Computed values

Within OFR2, the Fe-Pb-Al compound Fe5PbAl4 (space group P4/mmm, no. 123) is found to have a total magnetic moment per atom of 0.62 μ_B/atom.
the Tm-Sc-Ru compound Tm3Sc2Ru2 (space group C2/c, no. 15) was studied in r2SCAN meta-GGA (remark: 4f moments left out), where its total magnetic moment per atom equals 0.00 μ_B/atom.
Experimentally, Y2NiMnO6 (P21/c) has a saturation moment per atom of 0.497 μB (polycrystal, 5 K, magnetization up to 5 T). Within r²SCAN+U, double perovskite Y2NiMnO6 is found to have a total magnetic moment per atom of 0.50 μ_B/atom.
V2Cr3Si (space group P3m1) was studied in r2SCAN meta-GGA, where its total magnetic moment per atom equals 0.43 μ_B/atom.